According to r²SCAN+rVV10, lead(II) iodate (Pb(IO₃)₂) (P3̄, No. 147) has an electron effective mass m* of 1.06 m0.

At the r²SCAN level, InGaN₂ (P3m1, No. 156) shows an electron effective mass m* of 0.10 m0.

At the r²SCAN level, chalcopyrite copper gallium disulfide shows an electron effective mass m* of 0.20 m0. In the lab, it shows an electron mass of 0.13 m_e (phase-shift-difference).

According to WC, 3C-silicon carbide (F4̄3m, No. 216) (uniaxially strained by +1% along [110]) (remark: doubtful: the result may have an error that comes from the set-up or the analysis) has an electron effective mass m* of 0.30 m0. Experimentally, unstrained SiC (zincblende, F-43m) has an electron mass of 0.31 m_e.

At the WC level, AlBAs₂ (P4̄m2, No. 115) ((001) plane strained biaxially by +2%, remaining dimensions unchanged) (remark: doubtful) shows an electron effective mass m* of 0.21 m0.

At the WC level, wurtzite aluminum nitride (P6₃mc, No. 186) (-2% isotropic strain within the (0001) plane) shows an electron effective mass m* of 0.31 m0.

According to revPBE, gamma-CuI (F-43m) has an electron effective mass m* of 0.16 m0. Measurements on it find an electron mass of 0.3 m_e (quoted handbook value).

According to PBEsol, zinc-blende CdS (F-43m) (-0.75% biaxial strain in the (111) plane) has an electron effective mass m* of 0.11 m0. In the lab, unstrained CdS (P63mc) shows an electron mass of 0.2 m_e (at Γ).

At the PBEsol+D3(BJ) level, Ca₂PI (R3̄m, No. 166) (-2.4% isotropic strain within the (112̄0) plane) (remark: doubtful) shows an electron effective mass m* of 0.41 m0.

At the PBEsol+D3(BJ) level, wurtzite zinc(II) sulfide (P6₃mc, No. 186) ((0001) plane strained biaxially by +3%, remaining dimensions unchanged) shows an electron effective mass m* of 0.17 m0. When unstrained ZnS (P63mc) is measured, the electron mass is 0.28 m_e (experimental value quoted from Madelung's 1992 compilation).

According to revPBE, CaZn₂As₂ (P3̄m1, No. 164) has an electron effective mass m* of 0.21 m0.

According to PBEsol, MgZnO₂ (P4/mmm, No. 123) has an electron effective mass m* of 0.24 m0.

According to BLYP, In2O3 (Pbcn) (+4.5% shear strain between [010] and [100]) has an electron effective mass m* of 0.12 m0. Experimentally, unstrained In2O3 (Ia-3) has an electron mass of 0.3 m_e (density-of-states).

At the r²SCAN level, lead scandium antimonate (Pb₂ScSbO₆) (P312, No. 149) shows an electron effective mass m* of 0.60 m0.

At the r²SCAN+rVV10 level, Sr2MgO2Cl2 (I4/mmm) shows an electron effective mass m* of 0.51 m0.

At the PBEsol level, ferroelectric sodium nitrite shows an electron effective mass m* of 2.82 m0.